First-principles data

BiSbTeSe2 (R3m) was studied in HSE06+D3, where its total magnetic moment per atom equals 0.0 μ_B/atom.
C16H28CuN2O10S4 (P-1) was studied in r2SCAN+rVV10, where its hole effective mass m_h* at 3° from [010] equals 9.4 mₑ.
P-3m1 TiSe2(0001) on Fm-3m NaCl(100) was studied in r2SCAN+rVV10 (remark: this method failed a lab check: work of separation), where its W_sep equals 0.221 J/m2.
Pt6PaLi (P4/mmm) was studied in r2SCAN, where its average Bader charge of Li equals 0.88 e, its average Bader charge of Pa equals 1.94 e and its average Bader charge of Pt equals -0.47 e.
Within r2SCAN, thorium hexaboride (Pm-3m) is found to have a V/N of 10 Å3/atom. In experiments on it, the volume is 9.94 Å³/atom (diffraction).
Within r2SCAN, Sc3AuN (R-3c) is found to have a reflection dip wavelength λ_dip of 650 nm and a reflectivity at the dip wavelength of 36 %.
Within r2SCAN, Ti3ZrMgS8 (R-3m) is found to have a B of 48.8 GPa.
Within r2SCAN, GaMnNbC (P-3m1) is found to have a V/N of 13 Å3/atom.
AlInFeF6 (C2) was studied in r2SCAN+U, where its VBM offset between the two spin channels equals 0.73 eV and its E_CBM(opposite spin) − E_CBM equals 0.16 eV.
Mg3Rh2IrIn3 (P-62m) was studied in r2SCAN, where its minimum Mg–Ir interatomic distance equals 2.64 Å, its minimum Mg–Rh interatomic distance equals 2.76 Å and its minimum Rh–In interatomic distance equals 2.85 Å.
V_Cl^{0} in Sn2CsCl5 (I4/mcm) (Wyckoff position 16l (0.16, 0.66, 0.37), in the Cl-rich limit) was studied in r2SCAN+rVV10, where its formation energy before relaxation equals 3.50 eV and its change in total magnetic moment equals 1 Bohr magnetons.
Within r2SCAN+rVV10, glassy B0.34Al0.25P0.25Si0.16O1.83 (remark: a learned potential made the glass) is found to have a material density of 2.258 g/cm³, a modulus of elasticity in tension of 48.862 GPa, a mean coordination of the cations of 3.717, a mean bond length ⟨d⟩ of 1.563 Å and a formation energy per atom (E_form) of -2.701 eV per atom.